| compound | space group | system | method | remark | result | experiment |
|---|---|---|---|---|---|---|
| GdPt6Si3 | P63/m | - | r2SCAN | the magnetic order is undecided | max. atomic moment 7.05 Bohr magnetons; volume magnetization μ0M 0.00 T; Fermi-level spin polarization magnitude 0.0 %; ferromagnetic stabilization energy relative to the lowest competing magnetic order -2 meV per magnetic atom | - |
| NbS2 | P-3m1 | sheet, 1 layer | PBE+D3(BJ) | - | cleavage energy 0.61 J/m² | - |
| In2PAs | R-3m | - | r2SCAN | - | lowest optical-branch frequency at the BZ center (negative for an imaginary mode) 85.42 1/cm | - |
| MgTaC2O5 | C2/m | - | r2SCAN+rVV10 | - | min. optical phonon freq. 58 1/cm; wavenumber of the highest vibrational mode at the Brillouin zone center with TO–LO splitting 1863 1/cm; combined spectral width of the hyperbolic regions 687 1/cm; lowest polar phonon frequency 85 1/cm | - |
| Sc3Ti2N5 | R-3m | - | r2SCAN, for the best-conducting or the mean polarisation | - | energy of the first plasmon for the polarisation of highest conductivity or averaged over polarisations 1.81 eV | - |
| AlInSb2 | P-4m2 | - | PET-OMAD-S (machine-learned potential) | - | volume per atom 31.7 Å3/atom | - |
| CuB9N9I | P-6 | - | r2SCAN | - | calculated direct band gap 1.90 eV | - |
| HgTl | Pm-3m | - | r2SCAN | - | volume per atom 28.2 Å3/atom | volume = 25.64 Å³/atom (diffraction) |
| MgMnSeS | P4/nmm | transition: Néel | r2SCAN fit to orders | - | Curie-Weiss temperature from energy mapping -352 K; spin-wave bandwidth (total-energy mapping method) 25 meV | - |
| Cs2RbBiF6 | Fm-3m | - | G0W0@r2SCAN (with r2SCAN's spin-orbit coupling added) | - | calculated lowest direct G₀W₀ quasiparticle gap including SOC 7.14 eV; calculated difference between the direct and fundamental band gaps (G0W0+SOC) 0.24 eV | - |
| Li2Cu2AlSi2 | R-3m | - | a learned potential, on a structure that the potential relaxed and DFT didn't | - | volume after relaxation with a machine-learning interatomic potential instead of DFT 13.29 Å3/atom; MLIP formation energy (MLIP-relaxed structure, no DFT relaxation) -0.090 eV atom⁻¹; MLP-predicted formation energy with respect to competing phases for a structure relaxed by the MLP only, without DFT 129 meV atom⁻¹ | - |
| La2SiBr2 | C2/m | - | r2SCAN+rVV10 | - | max. plasma freq. 3.36 eV; ratio of the largest to the intermediate principal plasma frequency 5.2 | - |
| Cs2Pb2ClF5 | Imm2 | - | r2SCAN+rVV10 | - | ΔHf -2.57 eV atom⁻¹ | - |
| Zn3FeO4 | I-42m | - | r2SCAN | - | max. atomic moment 3.33 Bohr magnetons; volume magnetization μ0M 0.00 T; ferromagnetic stabilization energy relative to the lowest competing magnetic order -1 meV per magnetic atom | - |
| KBaMo2O6 | I-4m2 | - | r2SCAN+U | - | density ρ 5.95 g/cm³ | - |
| Ba2Hg | I4/mmm | - | anisotropic Eliashberg theory in PBEsol | - | anisotropic Eliashberg Tc 0.3 K | - |
| YBi(PO4)2 | I-4m2 | - | r2SCAN | - | volume per atom 12.5 Å3/atom | - |
| Ru2Ti3 | I4/mmm | - | PBEsol | - | volume per atom 14.5 Å3/atom | - |
| NaAuSi | Imm2 | - | PBEsol with the coupling to phonons | - | γ 2.40 mJ/(mol K²) | - |
| MgZn2O3 | I4/mmm | ε_[001] = -0.75%, uniaxial | PET-OMat-S (machine-learned potential) | - | elastic strain energy 0.276 meV atom⁻¹; σ (uniaxial, tension positive) -1.131 GPa | - |
| digadolinium carbide | R-3m | - | r2SCAN+rVV10 | - | max. atomic moment 7.09 Bohr magnetons; volume magnetization μ0M 2.61 T; Fermi-level spin polarization magnitude 2 %; ferromagnetic stabilization energy relative to the lowest competing magnetic order 42 meV per magnetic atom | saturation moment per atom = 5.2 μB (anti-CdCl2-type layered rhombohedral, single crystal, 2 K, vibrating sample magnetometry) |
| SiC | P3m1 | +1.5% biaxial strain in the (0001) plane | PBE | - | elastic strain energy 7.763 meV atom⁻¹; average in-plane normal stress (+ tensile, − compressive) 7.563 GPa | - |
| Bi3SbSeTe5 | Cm | free-standing 2D crystal, 2-layer-thick film | rVV10 | - | cleavage energy 0.43 J/m² | - |
| Ruddlesden–Popper Cs2SnI2Cl2 | I4/mmm | - | r2SCAN+rVV10 | - | splitting between the top two valence bands at the VBM 1.72 eV; minimum interband spacing to the next-higher band over near-edge electron states 0.00 eV; minimum splitting between the top two valence bands near the VBM 1.62 eV; splitting between the spin-up and spin-down conduction band minima 0.00 eV; depth of the highest opposite-spin valence state below the valence band maximum 0.00 eV | - |